First-principles data

Task: estimate the r²SCAN result for Cs2NpO2F4 (C2/m).
Answer: energy above the convex hull 0.0 meV/atom, cohesive energy per atom 4.91 eV per atom, density 5.56 g/cm³ and formation energy per atom including spin-orbit coupling -3.271 eV per atom

Q: What does r²SCAN give for Au2DySi2 (No. 139)?
A: The Tc for a Coulomb pseudopotential of 0.10 with 4f moments neglected is 0.52 K and the Tc for a Coulomb pseudopotential of 0.16 with 4f moments neglected is 0.00 K.

Q: What does r2SCAN+rVV10 give for Ba2GaRh2 (No. 166)?
A: The formation energy from the elements is -0.46 eV per atom.

Q: What does r2SCAN+rVV10 give for AsNb2S10 (No. 18)?
A: The average Bader volume per Nb atom is 12.2 Å^3, the average Bader volume per As atom is 14.4 Å^3 and the average Bader volume per S atom is 26.3 Å^3.

Q: What does r²SCAN give for VPt3 deposited on In2AsP(110)?
A: The energy per unit interface area is 0.36 J m-2.

Q: What does HSE06 give for BiNb2S6Ta (No. 182) (remark: without spin-orbit coupling)?
A: The calculated band gap is 0.31 eV.

Q: What does r²SCAN give for SSeY (No. 14)?
A: The onset of interband transitions is 1.11 eV, the fraction of incident sunlight absorbed by an opaque specimen is 60 %, the luminous transmittance of a 10 nm thick film is 39 %, the width of the hyperbolic region is 0.04 eV and the avg. Im ε_inter for λ from 800 to 2500 nm is 6.0.

Q: What does SevenNet-l3i5 (machine-learned potential) give for Ag2MgSiTe4 (I-42m)?
A: The bulk modulus K is 37 GPa.

Task: estimate the r2SCAN+U result for the (10-1) face of CoO10P2Ti2 (No. 14) (outermost layer O, subsurface O, O, half a plane of P, O, O and Ti).
Answer: sphere-integrated magnetisation of the outermost cobalt atoms 2.46 μ_B

Task: estimate the r²SCAN result for substitutional oxygen on the arsenic site complexed with an arsenic-on-gallium antisite defect in zinc-blende gallium monoarsenide (No. 216) (remark: at or just beyond a band edge in HSE06).
Answer: (-/3-) CTL above the VBM 1.11 eV

Task: estimate the r²SCAN result for a random substitutional alloy of Zr1.25Y3.75Ge3 (No. 193).
Answer: mixing enthalpy 58.6 meV/atom, symmetric Margules parameter W 0.500 eV per shared site, net spin magnetization 0.07 μB/atom, density 5.83 g/cm³ and relative volume deviation from Vegard's law -0.4 %

Q: What does r²SCAN give for Fe2IrSi (No. 216)?
A: The average Bader volume per Fe atom is 10.0 Å^3, the average Bader volume per Ir atom is 18.4 Å^3 and the average Bader volume per Si atom is 10.3 Å^3.

Task: estimate the r2SCAN+SOC result for Ba3F3N (No. 11) (remark: The undoped crystal's own electrons and holes change the coefficient by 10 μV/K or more up to 10¹⁸ per cm³ at 900 K, and the second set's often at heavier doping and lower temperature too. Those values hang on the gap, and on giving electrons and holes the same relaxation time. r2SCAN usually makes a gap too narrow. HSE06 gives these bands a gap of 2.27 eV).
Answer: ratio of electrical conductivity to relaxation time along the highest-conductivity axis at 900 K without doping 0.0017 ×10¹⁸ per Ω m s, undoped σ/τ along the second-best conducting axis at 900 K 0.0017 ×10¹⁸ per Ω m s and lowest principal conductivity over scattering time at 900 K without doping 0.00019 ×10¹⁸ per Ω m s

Q: What does PET-OMat-S (machine-learned potential) give for Pt6SiSr2 (No. 12)?
A: The min. optical phonon freq. at Γ (imag. as negative) is 51.75 cm⁻¹.

Task: estimate the PBEsol result for AuEu (No. 63).
Answer: electronic density of states near the Fermi level (within about 0.2 eV) 2.331 states/eV per atom, average vF 1.417 10⁵ m/s, spin polarization ratio near the Fermi energy 75.54 % and largest atomic spin magnetic moment 6.578 μ_B

Q: What does PET-OMat-S (machine-learned potential) give for zinc-blende BeS (F-43m) (+1% biaxial strain in the (110) plane)?
A: The V/N is 14.7 Å³ per atom.

Q: What does G0W0@r2SCAN (with r2SCAN's spin-orbit coupling added) give for Cd5SeTe4 (No. 156)?
A: The calculated Eg^dir (G0W0+SOC) is 1.10 eV and the calculated minimum direct gap minus fundamental gap from G0W0 with spin-orbit coupling is 0.00 eV.

Q: What does r²SCAN give for IrS2 (Pnma)?
A: The shortest Ir–S distance is 2.29 Å.

Q: What does r²SCAN give for Ni9Sc5Si7 (No. 174)?
A: The ⟨q_Bader⟩(Sc) is 1.57 e, the ⟨q_Bader⟩(Ni) is -0.59 e and the ⟨q_Bader⟩(Si) is -0.36 e.

Q: What does r²SCAN give for GaNi7P2 (No. 139)?
A: The shortest Ni–P distance is 2.19 Å, the shortest Ni–Ga distance is 2.52 Å and the shortest Ni–Ni distance is 2.52 Å.

Task: estimate the rev-vdW-DF2 result for Co2SiTi (No. 225).
Answer: formation energy from the elements -0.67 eV per atom
As measured, Co2SiTi (Fm-3m) has a formation enthalpy of -245.6 kJ/mol (powder, 298 K, high-temperature direct synthesis calorimetry).

Task: estimate the r²SCAN result for Ca3GeN3 (R-3) (at 300 K).
Answer: lattice thermal conductivity κL 6.9 W/m-K, κ_lat without phonon-isotope scattering 7.0 W/m-K, lattice contribution to the thermal conductivity with 100 nm grains 4.4 W/m-K, phononic thermal diffusivity 3.3 mm²/s, heat capacity at constant volume (Cv) 2.09 MJ/(m³ K) and heat-capacity-weighted mean anharmonic linewidth relative to frequency (%) 1.6

Task: estimate the r2SCAN+rVV10 result for Cs2Li4SbAs (Pmm2).
Answer: calculated SOC-corrected minimum direct gap 1.03 eV

Q: What does r²SCAN give for O2PdSr (No. 67)?
A: The width of the hyperbolic region is 0.44 eV and the avg. Im ε_inter for λ from 800 to 2500 nm is 8.3.